DFT results

crystal	space group	system	method	result	expt.
Al2Fe9Nb	P4/mmm, No. 123	-	r2SCAN	energy above the ground-state hull 93 meV per atom; cohesive energy Ec 4.70 eV atom⁻¹; total DOS at the Fermi energy 0.40 per eV per atom; unrenormalized Sommerfeld coefficient γ0 11.3 mJ/(mol K²); crystal density 7.27 g/cm3	-
Ir2La3O	C2/c, No. 15	-	r2SCAN	energy above the ground-state hull 104 meV per atom; cohesive energy Ec 6.29 eV atom⁻¹; total DOS at the Fermi energy 0.43 per eV per atom; unrenormalized Sommerfeld coefficient γ0 6.06 mJ/(mol K²); crystal density 9.51 g/cm3; heat of formation with spin-orbit effects included -1.454 eV atom⁻¹	-
CaIrRuSi2	I-4m2, No. 119	-	PBEsol+DMFT	electronic specific heat coefficient Cel/T 6.600 mJ/(mol K²)	-
B6Mg2W	P6/mmm, No. 191	-	r2SCAN	energy above the ground-state hull 0.0 meV per atom; cohesive energy Ec 5.68 eV atom⁻¹; total DOS at the Fermi energy 0.16 per eV per atom; unrenormalized Sommerfeld coefficient γ0 3.33 mJ/(mol K²); crystal density 6.13 g/cm3; heat of formation with spin-orbit effects included -0.278 eV atom⁻¹	-
CuInTm	P-62m, No. 189	-	r2SCAN	energy above the ground-state hull 0.0 meV per atom; total DOS at the Fermi energy 0.34 per eV per atom; unrenormalized Sommerfeld coefficient γ0 2.40 mJ/(mol K²); crystal density 9.57 g/cm3	-
Mn6Mo2Pt3W	C2/m, No. 12	-	PBEsol+DMFT	electronic specific heat coefficient Cel/T 88.90 mJ/(mol K²)	-
SrZrPd2	P4/mmm	-	PBEsol+DMFT	electronic specific heat coefficient Cel/T 6.312 mJ/(mol K²)	-
B6Hf2Y	P6/mmm, No. 191	-	r2SCAN	energy above the ground-state hull 33 meV per atom; cohesive energy Ec 6.90 eV atom⁻¹; total DOS at the Fermi energy 0.16 per eV per atom; unrenormalized Sommerfeld coefficient γ0 3.33 mJ/(mol K²); crystal density 8.92 g/cm3; heat of formation with spin-orbit effects included -0.897 eV atom⁻¹	-
Ba3Nb2O9Zr	P-3m1, No. 164	-	r2SCAN	energy above the ground-state hull 13 meV per atom; cohesive energy Ec 6.61 eV atom⁻¹; total DOS at the Fermi energy 0.26 per eV per atom; unrenormalized Sommerfeld coefficient γ0 9.3 mJ/(mol K²); crystal density 6.52 g/cm3	-
AsCaLaTe	R3m, No. 160	-	r²SCAN+rVV10	CV,m at 50 K 40.4 J/(mol K); CV,m at 100 K 75.2 J/(mol K); CV,m at 200 K 92.4 J/(mol K); CV,m at 298 K 96.4 J/(mol K); CV,m at 600 K 98.8 J/(mol K); CV,m at 1000 K 99.6 J/(mol K)	-
Al7Ni5Sc	Imm2, No. 44	-	r2SCAN	energy above the ground-state hull 60 meV per atom; cohesive energy Ec 4.64 eV atom⁻¹; total DOS at the Fermi energy 0.35 per eV per atom; unrenormalized Sommerfeld coefficient γ0 10.8 mJ/(mol K²); crystal density 5.04 g/cm3	-
Mo2O8W	P-3m1, No. 164	(001) biaxial strain, ε = +2%	PBEsol+DMFT	electronic specific heat coefficient Cel/T 11.02 mJ/(mol K²)	-
Ag3CsGd2Se5	Cmcm, No. 63	-	r²SCAN+rVV10	CV,m at 50 K 139 J/(mol K); CV,m at 100 K 220 J/(mol K); CV,m at 200 K 258 J/(mol K); CV,m at 298 K 267 J/(mol K); CV,m at 600 K 273 J/(mol K); CV,m at 1000 K 274 J/(mol K)	-
TiW2CrN4	P3m1	P3m1 order with 9% unlike pairs	PBEsol+DMFT	electronic specific heat coefficient Cel/T 17.688 mJ/(mol K²)	-
Co2CuInMnSi	P3m1, No. 156	-	PET-OMat, harmonic, on a structure that the potential relaxed and DFT didn't	first phononic band gap edge ratio from a machine-learned interatomic potential (upper/lower, 1 when there is no gap) 1; zero-point energy from a machine-learned potential 36.7 meV per atom; vibrational contribution to the entropy at T = 298 K (ML potential) 181.2 J/(mol K)	-
Y5N	R-3m	-	r²SCAN, harmonic, at constant volume	isochoric heat capacity at 298 K from r2SCAN harmonic lattice dynamics 140.4 J/(mol K)	-
Ge3Mn2Sc3	P6_3/mcm, No. 193	-	r2SCAN	energy above the ground-state hull 109 meV per atom; cohesive energy Ec 4.40 eV atom⁻¹; total DOS at the Fermi energy 0.56 per eV per atom; unrenormalized Sommerfeld coefficient γ0 10.48 mJ/(mol K²); crystal density 5.36 g/cm3	-
GeNi5Zn2	I4/mmm, No. 139	-	r2SCAN	energy above the ground-state hull 35 meV per atom; cohesive energy Ec 3.97 eV atom⁻¹; total DOS at the Fermi energy 0.53 per eV per atom; unrenormalized Sommerfeld coefficient γ0 10.00 mJ/(mol K²); crystal density 9.11 g/cm3	-
Hf3FeSi3	C2/m	-	r2SCAN	energy above the ground-state hull 8 meV per atom; cohesive energy Ec 6.17 eV atom⁻¹; total DOS at the Fermi energy 0.41 per eV per atom; unrenormalized Sommerfeld coefficient γ0 6.72 mJ/(mol K²); crystal density 10.01 g/cm3; heat of formation with spin-orbit effects included -0.778 eV atom⁻¹	-
BCa2ClN2	Pnma, No. 62	-	r2SCAN	CV,m at 50 K 19.2 J/(mol K); CV,m at 100 K 56.4 J/(mol K); CV,m at 200 K 97.2 J/(mol K); CV,m at 298 K 114.0 J/(mol K); CV,m at 600 K 134.4 J/(mol K); CV,m at 1000 K 142.8 J/(mol K)	-
Co9Si4Y	I4/mcm, No. 140	-	PBEsol+DMFT at 600 K with a fixed double counting, paramagnetic	DMFT bandgap Eg in the PM phase 0.0 eV; m*/m_band (DMFT) 1.69; Sommerfeld constant per formula unit calculated within DMFT 87.2 mJ/(mol K²); maximum instantaneous local moment along a single axis (DMFT) 1.49 Bohr magnetons; maximum persistent local moment μ_loc (one Cartesian component, paramagnetic DMFT) 0.46 Bohr magnetons	band gap 0 eV (a metal, no gap), Sommerfeld coefficient 200 mJ/(mol K²) (roughly, from the specific heat, on a polycrystal)
Li4AgAl	Immm	-	r2SCAN	energy above the ground-state hull 0.0 meV per atom; cohesive energy Ec 2.29 eV atom⁻¹; total DOS at the Fermi energy 0.28 per eV per atom; unrenormalized Sommerfeld coefficient γ0 3.96 mJ/(mol K²); crystal density 2.82 g/cm3	-
MgSiSr	P4/nmm, No. 129	-	r2SCAN	energy above the ground-state hull 0.0 meV per atom; cohesive energy Ec 3.20 eV atom⁻¹; total DOS at the Fermi energy 0.03 per eV per atom; unrenormalized Sommerfeld coefficient γ0 0.21 mJ/(mol K²); crystal density 3.00 g/cm3	-
ScPTe	Pmmn	-	r²SCAN+rVV10	energy above the ground-state hull 78 meV per atom; cohesive energy Ec 4.52 eV atom⁻¹; total DOS at the Fermi energy 0.34 per eV per atom; unrenormalized Sommerfeld coefficient γ0 2.40 mJ/(mol K²); crystal density 5.00 g/cm3; heat of formation with spin-orbit effects included -1.101 eV atom⁻¹	-